First-principles data

We ran rVV10 on Te2O3F2 (P-1) and found that its atomic volume is 14.6 Å³ per atom.

When In2Ga2AsP3 (R3m) (at 2 GPa) is calculated with WC, the atomic volume is 23.3 Å³ per atom.

We ran r2SCAN meta-GGA on BaGeTeO6 (P-31c) and found that its atomic volume is 14.7 Å³ per atom.

We ran r²SCAN+rVV10 on 1T-ZrS2 (P-3m1) and found that its atomic volume is 22.9 Å³ per atom.

We ran PET-OMAD-S (machine-learned potential) on ZrRhAl5 (P4/mmm) and found that its atomic volume is 16.6 Å³ per atom.

We ran HSE06 hybrid DFT on Ag2S3 (Fdd2) (remark: doubtful: it relaxed to a cell whose proportions differ from the given one's by over 8%) and found that its atomic volume is 25.6 Å³ per atom.

We ran r²SCAN+D3(BJ) on TiMo3S6Te2 (P3m1) and found that its atomic volume is 19.9 Å³ per atom.

We ran TPSS on wurtzite ZnSe (P63mc) and found that its atomic volume is 23.1 Å³ per atom. Measurements on it find a volume of 22.39 Å³/atom (diffraction).

When pyrite-type OsS2 (Pa-3) is calculated with GGA-PBEsol, the atomic volume is 14.6 Å³ per atom. Measurements on it find a volume of 14.79 Å³/atom (diffraction).

When Rb3AgPu2O9 (P-3m1) is calculated with r2SCAN meta-GGA, the atomic volume is 15.9 Å³ per atom.

We ran MACE-MPA-0 (machine-learned potential) on In3B3AlAs7 (R3m) and found that its atomic volume is 21.9 Å³ per atom.

When Zr2PS2 (R-3m) is calculated with r²SCAN+rVV10, the atomic volume is 21.0 Å³ per atom.

When Gd3CuO6 (P-1) is calculated with r2SCAN meta-GGA, the atomic volume is 13.4 Å³ per atom.

When LiCa2La3Co3Cu3 (C2) is calculated with vdW-DF3-opt2, the atomic volume is 21.0 Å³ per atom.

When Hf3InO (Cmcm) (-1.5% biaxial strain in the (001) plane) is calculated with r2SCAN meta-GGA, the atomic volume is 17.3 Å³ per atom.

We ran r²SCAN+rVV10 on Be2Ge2PAs3 (C2) and found that its atomic volume is 19.1 Å³ per atom.

We ran r2SCAN meta-GGA on Na3HgF7 (P1) and found that its atomic volume is 17.1 Å³ per atom.

When BaCN2 (R-3m) is calculated with r2SCAN meta-GGA, the atomic volume is 20.5 Å³ per atom.

When (H3O)(HF)3F (P-1) is calculated with r²SCAN+rVV10, the atomic volume is 8.1 Å³ per atom.

We ran r²SCAN+rVV10 on K3Np3SnS8 (R-3m) and found that its atomic volume is 27.9 Å³ per atom.

We ran GGA-PBEsol on TiCu2Al4 (R3m) and found that its atomic volume is 14.7 Å³ per atom.

When AgCuCdSiS4 (I-4) is calculated with r2SCAN meta-GGA, the atomic volume is 20.6 Å³ per atom.

When Y6CoZn5 (Immm) is calculated with r2SCAN meta-GGA, the atomic volume is 22.1 Å³ per atom.

We ran N12 on Cd3Hg2S4Te (Imm2) (at 4 GPa) and found that its atomic volume is 25.2 Å³ per atom.